Computed values

At the r2SCAN level, the (100) surface of CdSnO2(OH)2 in C2/m shows an E_vac − E_VBM of 5.84 eV.

At the r²SCAN+rVV10 with HSE06 band edges level, an O vacancy in TaOI2 in #12 shows a number of unpaired electrons in the +2 charge state of 0.00 and a number of unpaired electrons in the +1 charge state of 1.

According to r²SCAN+rVV10 and r²SCAN, ZnInAlSe4 in I-4 has a frequency of the strongest IR mode of 335 cm⁻¹, a maximum IR mode intensity of 681 km/mol, an IR intensity summed over all modes of 1642 km/mol and a wavenumber of the highest-lying longitudinal polar phonon of 401 cm⁻¹.

According to r²SCAN+rVV10 shifted to the HSE06 gap, SiAsS in #2 has a calculated absorption onset energy minus bandgap of 0.61 eV, an absorption threshold for vertical transitions at α = 10 μm⁻¹ of 3.42 eV, a direct contribution to the absorption coefficient at 589 nm of 0.00 per μm and a photovoltaic efficiency limit of a 0.5 μm film from direct optical transitions of 8.3 %.

According to r2SCAN, Zr5C4 in R-3m (remark: elastically unstable) has an elastic constant C11 of 368 GPa, an elastic constant C12 of 103 GPa, an elastic constant C13 of 81.8 GPa, an elastic constant C33 of 316 GPa, an elastic constant C44 of -28.6 GPa and an elastic constant C14 of -38.3 GPa.

At the r2SCAN level, Ga replacing Ge in non-crystalline GeO2 (mean over sites, Fermi level at the valence band's top, against α-Ga and Ge) (remark: the same calculation in HSE06 failed its lab check; a learned potential made the glass; only 2 of 6 sites gave a value) shows a formation energy of the -2 charge state of 7.88 eV.

According to rev-vdW-DF2, from the elastic constants, HfMoTe2SeS in #164 has a polycrystalline longitudinal sound velocity of 3.09 km s⁻¹, a polycrystalline transverse sound velocity of 1.81 km s⁻¹ and a Debye characteristic temperature from elastic data of 189 K.

At the PBEsol level, Ag2Te2Se in #12 (+3.6% shear strain between [100] and [010]) shows a lowest zone-center optical phonon frequency (negative if imaginary) of 45.45 cm⁻¹.

At the r2SCAN level, a neutral O vacancy in fresnoite (Ba2TiSi2O8) (site 4c at 0.37 0.87 0.79, O-rich) shows a ΔEf without atomic relaxation of 6.03 eV and a Δμ_tot of 0.0 μ_B.

According to r²SCAN+rVV10, CsHgRuBr6 in C2 has a μ0M of 0.035 T.

At the r²SCAN+U and HSE06 level, Sm2Mo2O7 in I41/a shows an ε∞ of 5.98, an ionic permittivity of 21.3, a n of 2.45, a double refraction of 0.011, a below-bandgap Fresnel reflectance of 0.176 and an electronic polarizability αe of 21.1 Å³ per formula unit.

According to r²SCAN, with independent particles, ScTi3 in #194 has a thin-film extinction coefficient (k) at λ = 193 nm of 1.36 and a film n at 193 nm of 1.11.

According to HISS, Ag substituting for Ru in RuNiCu in P3m1 (1 in 9) has a N(E) within ~0.4 eV of EF of 0.595 states/eV per atom.

At the r2SCAN level, high-temperature Ba3Y(BO3)3 (at 600 K) shows a cutoff frequency for 50% of the phonon heat transport in 100 nm grains of 46 cm⁻¹ and a cutoff frequency for 90% of the phonon heat transport in 100 nm grains of 172 cm⁻¹.

At the r²SCAN with HSE06 band edges level, F replacing S in Mg2Zn3SeS4 in #119 (site 4f at 0 0.5 0.64) shows a no-phonon line energy for hole trapping by the defect in charge state -1 of 2.43 eV, an E_rel (h⁺ capture at q = -1) of 1.06 eV, an avg. phonon energy (h⁺ capture at q = -1) of 22 meV, a lower limit of the Huang-Rhys parameter for hole capture at q = -1 of 48.3, a classical activation barrier to radiationless hole capture at a centre of charge -1 of 0.44 eV and a PL peak position for radiative hole capture by the -1 charge state of 1.37 eV.

At the r2SCAN level, In3Al2As3Sb2 in #44 shows an energy at which optical absorption first reaches 10 per micrometre of 1.960 eV, a reflectance (589 nm) of 36.99 %, a RI at 589 nm of 4.001, an extinction coefficient at 589 nm of 0.625, a RI at 193 nm of 1.096 and an extinction coefficient at 193 nm of 2.321.

At the r²SCAN with HSE06 band edges level, interstitial P in InAlP2 in I-42d (in the growth that favours it most) (remark: further charges may be stable) shows a formation energy E_f of the defect with charge +3 for a Fermi level at the top of the valence band of 1.85 eV, a formation energy E_f of the defect with charge +2 for a Fermi level at the top of the valence band of 1.97 eV, a formation energy E_f of the defect with charge +1 for a Fermi level at the top of the valence band of 2.09 eV, a formation energy E_f of the defect with charge 0 for a Fermi level at the top of the valence band of 3.22 eV and a formation energy E_f of the defect with charge -1 for a Fermi level at the top of the valence band of 4.68 eV.

According to r2SCAN, NaMg4As3 in R-3m has a bulk modulus K of 41 GPa.

According to HSE06 with spin–orbit coupling, n-type conduction in InAlO3 in #148 has an absolute Seebeck coefficient S(T = 300 K) at doping level N = 1e+18 cm⁻³ of -343 μV K⁻¹, an absolute Seebeck coefficient S(T = 300 K) at doping level N = 1e+19 cm⁻³ of -160 μV K⁻¹ and an absolute Seebeck coefficient S(T = 300 K) at doping level N = 1e+20 cm⁻³ of -44 μV K⁻¹.

According to r2SCAN, TiPd4Zn2In in P4/mmm has a real part of the dielectric constant at a wavelength of 633 nm of 3.6 and an imaginary dielectric function ε2(633 nm) of 23.

Measurements on unstrained Ca3Ti2O7 (Cmc21) find a band gap of 3.94 eV (single crystal, 300 K, optical absorption). According to r2SCAN, Ca3Ti2O7 in #36 (+1.5% biaxial strain in the (001) plane) has a calculated Eg (direct) of 2.850 eV.

According to r²SCAN+rVV10, GaSn4Te5 in #71 has a reflectivity for light of wavelength 450 nm of 68 %, a reflectivity for light of wavelength 550 nm of 73 %, a reflectivity for light of wavelength 633 nm of 76 % and a reflectivity for light of wavelength 650 nm of 76 %.

According to PBEsol, the (1 1 2) surface plane of WMo in #65 has a γ_surf of 3.58 J m-2.

According to LDA, TaPd2 in #63 (-0.8% biaxial strain in the (001) plane) has a N(E) within ~0.2 eV of EF of 0.527 states/eV per atom, an energy relative to the unstrained structure of 2.923 meV/atom and a mean in-plane normal stress in the tension-positive convention of -3.457 GPa.